Calculated properties

| Compound | Space group | Case | Functional | Remark | Result | measured |
|---|---|---|---|---|---|---|
| WSeS | P-3m1 | - | r2SCAN+D4 | - | mean atomic volume 19.5 Å3/atom | - |
| SrPdRuO6 | P312 | - | HSE | - | theoretical electronic band gap 0.81 eV | - |
| La4CoAu3 | P4/mmm | - | r2SCAN+SOC | - | orbital moment μL of Co for spins parallel to the c axis 0.074 μ_B; μ_orb of Co (spins ∥ a) 0.079 μ_B | - |
| La2MgPd3Ga4 | P-4m2 | - | r²SCAN | - | magnitude of e²qQ/h at the Mg site 2.10 MHz; highest Mg NQR frequency 0.629 MHz | - |
| chalcopyrite LiAlTe2 | - | Te-on-Al antisite defect | r2SCAN+rVV10 with HSE06 band edges | - | zero-phonon line (ZPL) for electron capture at q = 0 1.57 eV; Franck–Condon relaxation energy on electron trapping by the 0 charge state 0.49 eV; average vibrational quantum for electron capture by a centre of charge 0 22 meV; classical energy barrier to non-radiative electron capture by the defect in charge state 0 0.60 eV; luminescence band maximum for radiative capture of an electron by the defect with charge 0 1.08 eV; emission bandwidth at 300 K for electron capture by a center of charge 0 0.39 eV | - |
| amorphous Ge35Te30Se35 | - | - | r2SCAN+rVV10 | a learned potential made the glass | mass per unit volume 4.846 g/cc; E 20.564 GPa; CN_avg 2.717; average bond length 2.511 Å; energy of formation ΔEf -0.079 eV per atom | - |
| In2SSe2 | I41md | - | PET-OMat-S (machine-learned potential) | - | Voigt–Reuss–Hill shear modulus 13.07 GPa; E_VRH 31.89 GPa; c11 45.62 GPa; c12 6.21 GPa; c13 9.16 GPa; c33 31.99 GPa | - |
| cubic ZnS(110) with a cubic Yb(110) overlayer | - | - | r2SCAN+rVV10 | this method failed a lab check: work of separation | interfacial work of separation 2.02 J m-2 | - |
| LiYNiGe | F-43m | - | r²SCAN | - | formation enthalpy -0.57 eV per atom | - |
| NaAlP2S6 | Fdd2 | electrons as charge carriers | r2SCAN+SOC | - | Seebeck coefficient at 300 K and a carrier concentration of 1e+18 cm⁻³ -534 μV/K; Seebeck coefficient at 300 K and a carrier concentration of 1e+19 cm⁻³ -336 μV/K; Seebeck coefficient at 300 K and a carrier concentration of 1e+20 cm⁻³ -151 μV/K; Seebeck coefficient at 300 K and a carrier concentration of 1e+21 cm⁻³ -35 μV/K | - |
| FrLuS2 | - | thin film exposing the (11-20) face, thickness ≈ 8 Å, indices referred to the ordered cell, Rb substituted for the outermost Fr | r²SCAN | - | electron affinity (EA) 1.74 eV | - |
| GaS | R-3m | +1.5% [11-20]/[0001] shear strain | BEEF-vdW | without LO-TO splitting | highest Γ-point phonon frequency 348 cm^-1 | GaS (3R rhombohedral R-3m): highest zone-centre phonon = 362 cm⁻¹ (film, Raman) |